DFT results

formula  space group  case  functional  remark  result  experimental value
Fe₈PtPdCo₂  C2/m  -  DFT (PBEsol)  -  formation energy 0.05 eV per atom  -
β-Ga₂O₃  -  Sn–Li defect pair (Sn_Ga–Li_Ga)  HSE06 hybrid DFT  another spin is within 0.1 eV  net spin moment (charge +2) 3 μB  -
Sr2Cu3O4Br2  I4/mmm  (001) surface, ending in half a plane of Br over Sr  r2SCAN meta-GGA  -  outer atoms move out from slab middle (Br) -0.25 Å  -
InZnKSbAs  Pnma  -  HSE06+D3  -  net magnetic moment 0.00 μB per atom  -
CaTiO₃(100) with a CaF₂(110) overlayer, lattice match 2  -  -  r2SCAN+rVV10  -  work of separation 0.992 J/m²; shortest distance across 2.26 Å; interface dipole -0.820 eV  -
V₃Si  P4₂/n  -  r2SCAN meta-GGA  -  density 5.62 g/cm³; energy above competing phases 126 meV/atom; cohesive energy 5.05 eV/atom; states at Fermi level 0.66 per eV per atom  V3Si (A15, Pm-3n): density 5.67 g/cm³ (fast-neutron irradiated, hydrostatic weighing)
GaCuS₂  R-3m  -  DFT (PBEsol)  -  volume 18.9 Å³ per atom  GaCuS2 (I-42d): volume 18.75 Å³/atom (diffraction)
ZnSiO₃  R32  -  DFT (PBEsol)  -  calculated smallest direct gap 3.643 eV  -